{"formula": "hexagonal Y6CuBi2", "sg": "P-62m", "xc": "r²SCAN+rVV10", "mean Bader atomic volume of yttrium [Å³]": 21.4, "mean Bader atomic volume of copper [Å³]": 35.8, "mean Bader atomic volume of bismuth [Å³]": 44.3}
{"formula": "cubic TiNbMn2", "sg": "Fm-3m", "xc": "DFT (r2SCAN)", "unscreened Drude plasma frequency ħω_p [eV]": 5.49, "position of the lowest plasmon resonance [eV]": 10.61, "total solar absorptance of an opaque surface [%]": 42, "daylight transmittance of a 10 nm film [%]": 12, "average imaginary part of the interband relative permittivity (800–2500 nm)": 21}
{"formula": "UNi6Ge4", "sg": "P-6m2", "xc": "DFT (r2SCAN)", "magnetization M [Bohr magnetons per atom]": 0.32}
{"formula": "orthorhombic BaP10", "sg": "Cmc21", "xc": "r²SCAN + SOC", "undoped conductivity σ divided by scattering time τ at 900 K [×10¹⁸ per Ω m s]": 0.0015}
{"formula": "triclinic C30H10Eu4O26", "sg": "P-1", "xc": "r²SCAN+rVV10", "effective electron mass at 3° to the a direction [m_e]": 11}
{"formula": "Hf–β-Ga2O3(010) interface", "xc": "r²SCAN with HSE06 band edges", "remark": "this method failed its lab check", "electron Schottky barrier [eV]": 0.14, "hole Schottky barrier [eV]": 4.04}
{"formula": "monoclinic Cd4Zn4S7Te", "sg": "Pm", "case": "point defect Al_Zn (site 1 of 4), on 1 of 8 sublattice sites", "xc": "r²SCAN+D3(BJ)+SOC", "remark": "doubtful: it includes the strain energy of another functional's geometry", "energy of substitution [eV]": 0.70}
{"formula": "(NH4)4P4S8·2H2O", "sg": "Pbam", "xc": "r²SCAN+rVV10", "average volume per atom [Å³/atom]": 13.0, "experiment": "volume = 13.23 Å³/atom (diffraction)"}
{"formula": "monoclinic KTlBeI4", "sg": "P21/m", "xc": "r²SCAN+rVV10", "calculated direct band gap [eV]": 3.68, "calculated E_gap with SO coupling [eV]": 3.10}
{"formula": "cubic V4SiTe4S4", "sg": "F-43m", "xc": "DFT (r2SCAN)", "ΔHf [eV atom⁻¹]": -0.78}
{"formula": "orthorhombic RbAuTe", "sg": "Pmma", "xc": "r²SCAN + SOC", "remark": "The undoped crystal's own electrons and holes change the coefficient by 10 μV/K or more up to 10¹⁸ per cm³ at 900 K, and the second set's often at heavier doping and lower temperature too. Those values hang on the gap, and on giving electrons and holes the same relaxation time. r2SCAN usually makes a gap too narrow. HSE06 gives these bands a gap of 1.40 eV", "Seebeck coefficient S of the undoped material at 600 K [uV/K]": -123, "Seebeck coefficient S of the undoped material at 900 K [uV/K]": -109}
{"formula": "tetragonal SiS2", "sg": "I-42d", "case": "+2.25% uniaxial strain along [110]", "xc": "DFT (r2SCAN)", "calculated band gap [eV]": 3.63}
{"formula": "monoclinic Ag2TeS3", "sg": "Cc", "case": "point defect Vac_Te, at the defect's most favorable μ limit", "xc": "r²SCAN with HSE06 band edges", "remark": "further charges may be stable", "formation energy at the VBM for charge state +2 [eV]": 0.15, "formation energy at the VBM for charge state +1 [eV]": 0.29, "formation energy at the VBM for charge state 0 [eV]": 0.94, "formation energy at the VBM for charge state -1 [eV]": 2.94, "formation energy at the VBM for charge state -2 [eV]": 4.32, "formation energy at the VBM for charge state -3 [eV]": 6.01}
{"formula": "La2MnPt4Ga3", "sg": "P-4m2", "xc": "DFT (r2SCAN)", "lanthanum 5d density of states at the Fermi energy per eV per lanthanum atom": 0.88, "lanthanum 4f density of states at the Fermi energy per eV per lanthanum atom": 0.10, "manganese 3d density of states at the Fermi energy per eV per manganese atom": 0.47, "platinum 5d density of states at the Fermi energy per eV per platinum atom": 0.39, "gallium 4s density of states at the Fermi energy per eV per gallium atom": 0.058, "gallium 4p density of states at the Fermi energy per eV per gallium atom": 0.46}
{"formula": "tetragonal Cs2TlCaCl5", "sg": "P4/mmm", "xc": "r²SCAN+rVV10", "electric field gradient Vzz at Ca [×10²¹ V/m²]": 1.21, "η of the EFG at Ca": 0.00, "absolute value of the nuclear quadrupole coupling constant of calcium [MHz]": 1.19, "highest Ca NQR frequency [MHz]": 0.255}
{"formula": "GdBi4O8", "sg": "Cm", "xc": "hybrid DFT (HSE06)", "calculated direct band gap [eV]": 0.72}